{"formula": "RhTl2", "sg": "I4/mcm", "xc": "r2SCAN meta-GGA", "formation energy [eV atom⁻¹]": -0.02}
{"formula": "PmAlSi", "sg": "I41md", "xc": "r2SCAN meta-GGA", "formation energy [eV atom⁻¹]": -0.74}
{"formula": "osmium(IV) oxide", "sg": "P42/mnm", "xc": "DFT-LDA", "min. optical phonon freq. at Γ (imag. as negative) [cm-1]": 156.9}
{"formula": "TlFeCl4", "sg": "Pmn21", "xc": "DFT (PBE)", "magnetic moment [μB per atom]": 0.00}
{"formula": "BePO3F", "sg": "R3", "xc": "r2SCAN meta-GGA", "formation energy [eV atom⁻¹]": -2.72}
{"formula": "BiO(IO3)", "sg": "P21/c", "xc": "r2SCAN+D4", "magnetic moment [μB per atom]": 0.00}
{"formula": "CaAu2", "sg": "Fd-3m", "xc": "DFT (PBE)", "crystal density [g/cm3]": 11.00, "ΔE vs. competing phases [meV/atom]": 93, "cohesive energy [eV atom⁻¹]": 3.29, "density of states at the Fermi energy [per eV per atom]": 0.59}
{"formula": "cuprite dicopper oxide", "case": "(001) biaxial strain, ε = -1%", "xc": "PBE0", "calculated Eg (direct) [eV]": 2.701, "observed": "unstrained Cu2O (Pn-3m): band gap 2.17 eV"}
{"formula": "Ta4BP", "sg": "I422", "xc": "r2SCAN meta-GGA", "crystal density [g/cm3]": 14.60, "ΔE vs. competing phases [meV/atom]": 119, "cohesive energy [eV atom⁻¹]": 7.55, "density of states at the Fermi energy [per eV per atom]": 0.42}
{"formula": "Mg2Ga2Al", "sg": "P4/mbm", "xc": "DFT (PBEsol)", "magnetic moment [μB per atom]": 0.00}
{"formula": "NbSiP", "sg": "P4/nmm", "xc": "PBEsol, quasi-harmonic to first order", "orientationally averaged linear TEC α at room temperature (GGA-PBEsol) [ppm/°C]": 6.5, "DFT-PBEsol average linear TEC in the range 300–1000 K [ppm/°C]": 7.4, "average Grüneisen parameter at room temperature (PBEsol)": 1.46}
{"formula": "rock-salt strontium monoxide", "case": "at 12 GPa", "xc": "rigid-ion Morse (force field)", "V/N [Å3/atom]": 15.1, "observed": "SrO (Fm-3m) at ambient pressure: volume 17.19 Å³/atom (298 K, diffraction)"}